{"formula": "Rh2Zn5", "sg": "R-3m, #166", "xc": "r²SCAN", "energy of formation [eV/atom]": -0.4}
{"formula": "Li2RuO3", "sg": "C2/m, #12", "xc": "r²SCAN", "energy of formation [eV/atom]": -1.7}
{"formula": "Hf2ZrSe2Te4", "sg": "P3m1", "xc": "mBEEF", "remark": "doubtful: it includes the strain energy of another functional's geometry", "energy of formation [eV/atom]": -1.1}
{"formula": "LaVI5O16", "sg": "P21/c", "xc": "GGA-PBE", "energy of formation [eV/atom]": -0.9}
{"formula": "NaPbSeCl", "sg": "R3m, #160", "xc": "r²SCAN", "energy of formation [eV/atom]": -1.3}
{"formula": "Fe4IrNiSi2", "sg": "P-4m2, #115", "xc": "r²SCAN", "energy of formation [eV/atom]": -0.3}
{"formula": "Hf5P2Te4", "sg": "R-3m, #166", "xc": "r2SCAN+rVV10", "energy of formation [eV/atom]": -1.1}
{"formula": "K2In2SnSe6", "sg": "C2/m, #12", "xc": "r2SCAN+rVV10", "energy of formation [eV/atom]": -0.9}
{"formula": "Sn5Se6", "sg": "C2/m, #12", "xc": "r²SCAN", "energy of formation [eV/atom]": -0.4}
{"formula": "BeZnGe2As4", "sg": "I-42m", "xc": "r²SCAN", "energy of formation [eV/atom]": -0.2}
{"formula": "TaNi6Al", "sg": "P4/mmm, #123", "xc": "GGA-PBEsol", "energy of formation [eV/atom]": -0.5}
{"formula": "Sc6IrRuPt4", "sg": "C2/m, #12", "xc": "BEEF-vdW", "remark": "doubtful: it includes the strain energy of another functional's geometry", "energy of formation [eV/atom]": -1.1}
{"formula": "NaMnFe3W2O12", "sg": "R3", "xc": "r2SCAN+U", "energy of formation [eV/atom]": -1.9}
{"formula": "ordered Mg0.5Cd0.5S", "sg": "I-42d, #122", "xc": "HSE", "energy of formation [eV/atom]": -1.1}
{"formula": "AlN", "experiment": "formation enthalpy = -318 kJ/mol (hexagonal, 298 K)", "xc": "DFT-LDA", "energy of formation [eV/atom]": -1.7}
{"formula": "Cr7C3", "sg": "Pnma, #62", "experiment": "formation enthalpy = -149.2 kJ/mol, or -0.1546 eV/atom (298 K, adiabatic oxygen combustion calorimetry)", "xc": "r²SCAN", "energy of formation [eV/atom]": 0.1}
{"formula": "C12H24Cl4CuN6O8S2", "sg": "P-1, #2", "xc": "r2SCAN+rVV10", "energy of formation [eV/atom]": -0.5}
{"formula": "NbSe4", "sg": "P4/mcc", "xc": "r²SCAN", "energy of formation [eV/atom]": -0.6}
{"formula": "Ni2TeO6", "sg": "P42/mnm, #136", "xc": "r2SCAN+U", "energy of formation [eV/atom]": -1.0}
{"formula": "Zr4SnC2Se", "sg": "P-6m2, #187", "xc": "HSE", "energy of formation [eV/atom]": -1.2}
{"formula": "C6H5AsN2S2", "sg": "P-1", "xc": "r2SCAN+rVV10", "energy of formation [eV/atom]": 0.1}
{"formula": "La4Pt2Si5Ge", "sg": "Fmm2, #42", "xc": "GGA-PBEsol", "energy of formation [eV/atom]": -1.0}
{"formula": "YMg30VO32", "sg": "P4/mmm, #123", "xc": "r2SCAN+U", "energy of formation [eV/atom]": -3.0}
{"formula": "Rb3AuGe4", "sg": "Pmmn, #59", "xc": "r²SCAN", "energy of formation [eV/atom]": -0.3}
{"formula": "MgTi3Ni4", "sg": "R-3m, #166", "xc": "r²SCAN", "energy of formation [eV/atom]": -0.3}
{"formula": "Hf2ZrNi4Si4", "sg": "Immm, #71", "xc": "r²SCAN", "energy of formation [eV/atom]": -0.9}
{"formula": "FeRuPt6", "sg": "C2/m, #12", "xc": "r²SCAN", "energy of formation [eV/atom]": -0.1}
{"formula": "BaAg2Te2Se6", "sg": "P-1", "xc": "r2SCAN+rVV10", "energy of formation [eV/atom]": -0.4}
{"formula": "Nb3VC2N2", "sg": "Pmm2", "xc": "r²SCAN", "energy of formation [eV/atom]": -0.9}
{"formula": "Nb3Al2N", "sg": "P4132, #213", "xc": "r²SCAN", "energy of formation [eV/atom]": -0.8}
{"formula": "AgCu(SeO4)2", "sg": "P-1", "xc": "r²SCAN", "energy of formation [eV/atom]": -0.6}
{"formula": "VO2(M2)", "experiment": "VO2 (II): formation enthalpy = -2.49 eV/atom (298 K)", "xc": "r2SCAN+U", "energy of formation [eV/atom]": -2.5}